First-principles data

crystal & symmetry & system & theory & remark & result & observed \\
\hline
4H-SiC & No. 186 & pair made of a substitutional Al impurity at the Si site and a C-on-Si antisite (Al_Si–C_Si) & hybrid DFT (HSE06) & - & binding energy of the complex ((Al_Si-C_Si)^{×} formed from Al_Si^{×} + C_Si^{×}, positive = bound) 0.23 eV; binding energy of the complex ((Al_Si-C_Si)′ formed from Al_Si′ + C_Si^{×}, positive = bound) 0.00 eV & - \\
rhombohedral ScZn3GaS6 & No. 160 & - & hybrid DFT (HSE06) & - & calculated band-gap energy 0.68 eV & - \\
tetragonal Au5ZnSb & No. 123 & - & PET-MAD-S 1.6 (machine-learned potential) & - & mean atomic volume 19.4 A^3/atom & - \\
monoclinic SrBiCuS3 & No. 11 & - & DFT (r2SCAN) & - & me*[010] 0.22 m_e; electron effective mass me* along the a direction 0.79 m_e; effective mass of electrons along the ab-plane normal 16 m_e & - \\
cubic Tl4AgNp3O12 & No. 229 & - & r2SCAN+U & - & total magnetic moment per atom 0.00 μ_B/atom & - \\
Sr2MgMoO6 & I4/m & Mn on Mg's site & r2SCAN with HSE06 band edges & - & (+1/+2) level relative to the valence band maximum 2.91 eV; (+1/+2) level's depth below the conduction band minimum 0.63 eV; (0/+1) level relative to the valence band maximum 2.99 eV; (0/+1) level's depth below the conduction band minimum 0.55 eV & - \\
Ta5As4 & I4/m & - & DFT (r2SCAN) & - & principal EFG component Vzz at the As site 6.98 ×10²¹ V/m²; (Vxx − Vyy)/Vzz at the As site 0.80; As quadrupolar coupling constant CQ (absolute value) 52.5 MHz; highest ν_NQR(As) 28.9 MHz & - \\
SrMnSn & P4/nmm & at 300 K & DFT (r2SCAN) & - & frequency at which the normalised accumulated lattice thermal conductivity reaches 50% 51 cm⁻¹; frequency at which the normalised accumulated lattice thermal conductivity reaches 90% 112 cm⁻¹ & - \\
ScNi4 & C2/m & - & DFT (r2SCAN) & - & μ_0M_s 0.21 T; P(EF) -50 % & - \\
monoclinic LiB2N2H11 & No. 14 & conduction electrons & r2SCAN+SOC & - & largest ratio of power factor to scattering time at 300 K 14 ×10¹⁰ W/(m K² s); largest ratio of power factor to scattering time at 600 K 29 ×10¹⁰ W/(m K² s); largest ratio of power factor to scattering time at 900 K 39 ×10¹⁰ W/(m K² s) & - \\
orthorhombic Ba3La2Cr2Ti3O15 & No. 65 & - & r2SCAN+U & - & mean atomic volume 12.3 A^3/atom & - \\
tetragonal Pb2Hg2ZnS5 & No. 119 & in the Cd2Hg2ZnS5 lattice & hybrid DFT (HSE06) & - & calculated band-gap energy 1.22 eV & - \\
monoclinic Ba3Ca2Si2N6 & No. 15 & - & DFT (r2SCAN) & - & rms vibrational amplitude of Si in the a direction at 298 K 0.070 Å; √⟨u_b²⟩ of Si at 298 K 0.073 Å; 298 K rms displacement ⟨u_c²⟩^(1/2) of silicon atoms 0.071 Å; rms vibrational amplitude of N in the a direction at 298 K 0.095 Å; √⟨u_b²⟩ of N at 298 K 0.094 Å; 298 K rms displacement ⟨u_c²⟩^(1/2) of nitrogen atoms 0.088 Å & - \\
Cmcm dysprosium chloride (010)/Fd-3m silicon(110) heterointerface & - & - & r2SCAN+rVV10 with HSE06 band edges & 4f levels left out & Ev(film) - Ev(substrate) -3.14 eV; Ec(film) - Ec(substrate) 0.529 eV & - \\
orthorhombic La2NiSi & No. 59 & - & DFT (r2SCAN) & - & average surface energy of the equilibrium crystal shape 0.93 J/m2; surface area fraction of the dominant form on the equilibrium crystal shape 35 %; Wulff shape flatness 1.35; crystal elongation from the Wulff construction 1.02; sphericity (Wulff construction) 0.91; formation energy at a particle size of 5 nm -0.433 eV per atom & - \\
monoclinic LaYIn2Se4 & No. 10 & - & r2SCAN+rVV10 & without LO-TO splitting & maximum zone-center phonon frequency (no LO-TO splitting) 182 cm⁻¹ & - \\
rhombohedral PbZrO3 & No. 148 & - & r2SCAN+rVV10 and r2SCAN & - & average energy of the polar longitudinal-optic modes 67 meV & - \\
rhombohedral Sb3AsTe6 (0001) surface & No. 160 & - & r2SCAN+rVV10 & - & surface χ (semilocal DFT) 4.45 eV; surface ionization potential (semilocal DFT) 4.67 eV & - \\
Bi2Ir2O7 & Fd-3m & -0.75% biaxial strain in the (111) plane & DFT (PBEsol) & - & DOS near EF (about ±0.4 eV) 0.336 states/eV per atom; ΔE vs. the undeformed cell 1.620 meV atom⁻¹; average in-plane stress (σxx + σyy)/2 (tensile > 0) -2.615 GPa & - \\
CaO & - & - & r2SCAN, at 300 K with vibrations & - & r2SCAN volume at 300 K including vibrational effects 13.97 A^3/atom & volume = 13.92 Å³/atom (298 K, diffraction) \\
orthorhombic AlInSbBi & No. 25 & under biaxial strain of -2.4% in the (010) plane & PET-OMAD-S+D3(BJ) (machine-learned potential) & - & lowest optical phonon frequency at Γ (imaginary shown as negative) 28.66 cm⁻¹ & - \\
tetragonal ordered ZnS0.5Se0.25Te0.25 & No. 82 & - & PET-MAD-S 1.6 (machine-learned potential) & without LO-TO splitting & maximum zone-center phonon frequency (no LO-TO splitting) 300 cm⁻¹ & - \\
Ba3SiO & Pnma & - & DFT (r2SCAN) & - & modulus of elasticity in shear 22 GPa; Young's modulus 56 GPa & - \\
triclinic Ba2Cu2CrF12 & No. 2 & - & r2SCAN+U & - & elastic constant C45 -4.1 GPa; elastic constant C46 0.5 GPa; elastic constant C56 0.1 GPa & - \\